| crystal | space group | measured | functional | result |
|---|---|---|---|---|
| Ca$_3$SbBO$_3$ | P6$_3$/mmc, #194 | - | HSE06 hybrid DFT | calculated least direct gap 3.23 eV; calculated band gap with spin-orbit coupling 2.72 eV |
| Ca$_2$GeS$_4$ | Fddd, #70 | - | HSE06 hybrid DFT | calculated least direct gap 3.19 eV; calculated band gap with spin-orbit coupling 3.17 eV |
| Na$_2$TlAlF$_6$ | R3, #146 | - | HSE06 hybrid DFT | calculated least direct gap 6.24 eV; calculated band gap with spin-orbit coupling 5.87 eV; calculated least direct gap with spin-orbit coupling 6.02 eV |
| Li$_6$FeN$_4$ | P4$_2$/nmc, #137 | - | HSE06 hybrid DFT | calculated least direct gap 2.26 eV |
| K6BrCl5 | C2/m | - | HSE06 hybrid DFT | calculated least direct gap 6.28 eV; calculated band gap with spin-orbit coupling 6.16 eV; calculated least direct gap with spin-orbit coupling 6.16 eV |
| Na2SrPuSe4 | P2/m | - | HSE06 hybrid DFT | calculated least direct gap 1.34 eV |
| FrFeS$_2$ | C2/c, #15 | - | HSE06 hybrid DFT | calculated least direct gap 2.83 eV; calculated band gap with spin-orbit coupling 2.58 eV |
| BeSiN$_2$ | Pca2$_1$, #29 | - | HSE06 hybrid DFT | calculated least direct gap 5.76 eV |
| Cs2AgNbTe4 | Fddd | - | HSE06 hybrid DFT | calculated least direct gap 2.11 eV; calculated band gap with spin-orbit coupling 1.84 eV |
| chalcopyrite CdSnP$_2$ | - | band gap 1.17 eV (chalcopyrite, direct, lowest interband transition A), band gap 1.17 eV (chalcopyrite, 298 K, direct) | HSE06 hybrid DFT | calculated least direct gap 1.14 eV; calculated band gap with spin-orbit coupling 1.13 eV |
| AgBi5Te8 | F-43m | - | HSE06 hybrid DFT | calculated least direct gap 1.38 eV; calculated band gap with spin-orbit coupling 0.60 eV; calculated least direct gap with spin-orbit coupling 0.68 eV |
| RbCaMnCl$_6$ | C2, #5 | - | HSE06 hybrid DFT | calculated least direct gap 1.96 eV |
| Ba$_2$SrSbO$_6$ | R$\bar{3}$, #148 | - | HSE06 hybrid DFT | calculated least direct gap 0.55 eV |
| BiMnO$_3$ | C2/c, #15 | band gap 0.9 eV (monoclinic distorted perovskite, powder, soft X-ray emission and absorption) | PBE+U | calculated least direct gap 0.52 eV |
| YAgS$_2$ | Imma, #74 | - | HSE06 hybrid DFT | calculated least direct gap 3.19 eV; calculated band gap with spin-orbit coupling 1.78 eV |
| CuZn$_2$WO$_6$ | P2$_1$/c, #14 | - | HSE06 hybrid DFT | calculated least direct gap 3.37 eV; calculated band gap with spin-orbit coupling 3.35 eV |